Simulation summary

According to PBE, tetragonal LuCsCl4 in I41/a has a theoretical direct band gap of 5.36 eV.
According to r2SCAN+rVV10, CsInBr4 in I41/a has a D_calc of 3.93 g/cm^3, an energy above the lowest-energy combination of other phases of 47 meV per atom and a cohesive energy E_c of 2.93 eV/atom.
At the r2SCAN level, tetragonal AlBeIr in P4/nmm shows a D_calc of 10.44 g/cm^3, an energy above the lowest-energy combination of other phases of 200 meV per atom, a cohesive energy E_c of 5.47 eV/atom and an electronic DOS g(E_F) of 0.15 per eV per atom.
At the r2SCAN level, monoclinic Na2BrO3Cl in Pm shows a total magnetic moment per atom of 0.0 μB per atom.
At the PBEsol level, tetragonal NaCsS in P4/nmm shows a unit cell dimension a of 4.744 Å, a length of lattice vector c of 7.812 Å, a D_calc of 3.551 g/cm^3, an avg. NN distance r_NN of 3.060 Å, a shortest center-to-vertex distance in the Na coordination polyhedron of 2.825 Å and a first-shell Na bond distance (max.) of 2.825 Å. Experimentally, it has a = 4.821, c = 7.856 Å (diffraction).
At the r2SCAN level, tetragonal PdNiMn2As2 in P4/nmm shows a total magnetic moment per atom of 1.4 μB per atom.
At the r2SCAN+SOC level, TiTaVAl5 in P4/mmm shows a DOS within ~0.2 eV of E_F of 0.377 states/eV per atom.
At the GW (G0W0 from LDA) level, cubic strontium dibromide in Fm-3m (in the SrCl2 lattice) shows a theoretical band gap of 6.2 eV.
At the the Bethe-Salpeter equation (on r2SCAN's bands) level, tetragonal aluminium orthophosphate in I-4 shows a Bethe-Salpeter binding energy E_b of the first singlet exciton of 1.534 eV and an energy of the first bright exciton relative to the lowest singlet exciton of 1362 meV.
At the r2SCAN level, cubic AgTlRb2Br6 in Fm-3m shows a total magnetic moment per atom of 0.0 μB per atom.
At the r2SCAN+rVV10 level, monoclinic SrSe11O23 in Pc shows a V/N of 15 A^3/atom.
At the r2SCAN with spin-orbit coupling level, beta-plumbous oxide shows an E_g (r2SCAN+SOC) of 2.44 eV. Experiment gives it a band gap of 2.7 eV (at an unstated temperature).
According to r2SCAN, orthorhombic Mn2CsTe2 in Fmmm has a V/N of 31 A^3/atom.
According to PET-OMAD-S (machine-learned potential), tetragonal Al5TaTi2 in P4/mmm has a formation energy of -0.3 eV/atom.
At the r2SCAN+rVV10 level, tetragonal UCuBa2O6 in I4/m shows a formation energy of -2.9 eV/atom.
At the r2SCAN level, AuPbSn in R3m shows a V/N of 28 A^3/atom.
According to PBEsol, CoNi3 in R-3m (-1% uniaxial strain along [0001]) has a DOS within ~0.2 eV of E_F of 1.218 states/eV per atom, an average Fermi velocity of 2.970 10⁵ m/s, a spin polarisation near the Fermi level of -73.78 %, a largest local spin magnetic moment μ_spin of 1.731 μ_B, a strain energy per atom of 1.532 meV per atom and a σ_uniaxial (tensile > 0) of -4.099 GPa. In experiments on unstrained CoNi3 (alloy, Fm-3m), the ordered moment is 1.9 μB (for Co, neutron diffuse scattering).
According to PBEsol+DMFT at 600 K with a fixed double counting, paramagnetic, trigonal Fe8Ti3Sc in P3m1 (double counting: fixed, kelvin: 600) has a DMFT bandgap E_g in the PM phase of 0.0 eV, a DMFT mass enhancement 1/Z of 2.0, a DMFT-calculated electronic heat capacity coefficient per f.u. of 117.4 mJ/(mol K²), a largest long-time local moment (z component, paramagnetic DMFT) of 0.9 μ_B and a largest unscreened (instantaneous) local moment along one axis within DMFT of 2.01 μ_B.
At the PBE level, cubic CdPt2Tm in Fm-3m shows a D_calc of 14.64 g/cm^3 and an electronic DOS g(E_F) of 0.44 per eV per atom.
At the vdW-DF3-opt2 level, monoclinic Hg2HPO4 in C2 shows a total magnetic moment per atom of 0.0 μB per atom.
According to r2SCAN, a sheet of W3S5Se has a unit cell dimension a of 3.204 Å, a cell parameter along the b axis of 16.64 Å, an avg. NN distance r_NN of 2.421 Å, a thickness t measured between outermost atomic centres of 3.296 Å, a shortest center-to-vertex distance in the S coordination polyhedron of 2.404 Å and a first-shell S bond distance (max.) of 2.415 Å.
According to r2SCAN+U+rVV10 fit to orders, cubic NiTlCl3 in Pm-3m has a magnon bandwidth W from a fit to the energies of magnetic configurations of 136 meV, a Weiss temperature θ from a fit to spin-configuration energies of -627 K and a spin-wave velocity (total-energy mapping) of 56.9 km/s.
At the r2SCAN level, tetragonal MnLa3N5 in I4/mcm shows a D_calc of 6.81 g/cm^3, an energy above the lowest-energy combination of other phases of -5 meV per atom, a cohesive energy E_c of 5.57 eV/atom and an electronic DOS g(E_F) of 0.36 per eV per atom.
At the r2SCAN level, Gd2FeH6 in Fm-3m shows a V/N of 10 A^3/atom.
At the PBEsol level, monoclinic Nb3HfSi4 in Pm (+2.4% [100] uniaxial strain, lateral dimensions fixed) shows a theoretical band gap of 0.0 eV.
According to rev-vdW-DF2, cubic Rb3I in Pm-3m has a total magnetic moment per atom of 0.0 μB per atom.
At the r2SCAN+rVV10 level, monoclinic LaCs3Br6 in C2/c shows a formation energy of -2.2 eV/atom.
At the r2SCAN level, rhombohedral BaNaH3 in R-3c shows a static dielectric constant ε_0 of 23.
According to PBE, NaCl-type strontium monosulfide (uniaxial strain ε = -1% along [001]) has a hole effective mass m_h* harmonically averaged over directions of 0.519 m_e, a strain energy per atom of 0.931 meV per atom and a σ_uniaxial (tensile > 0) of -1.097 GPa.
According to PBEsol, ZnAl in P4/nmm has a D_calc of 5.06 g/cm^3 and an electronic DOS g(E_F) of 0.29 per eV per atom.
According to PBE, the (11-20) facet of rhombohedral ordered Ba0.5Sr0.5F2 in R-3m (8.6 Å slab) has a conduction band minimum below the vacuum level of 1.0 eV.
According to HSE06, orthorhombic UHg2O4 in Cmmm has a theoretical band gap of 3.0 eV.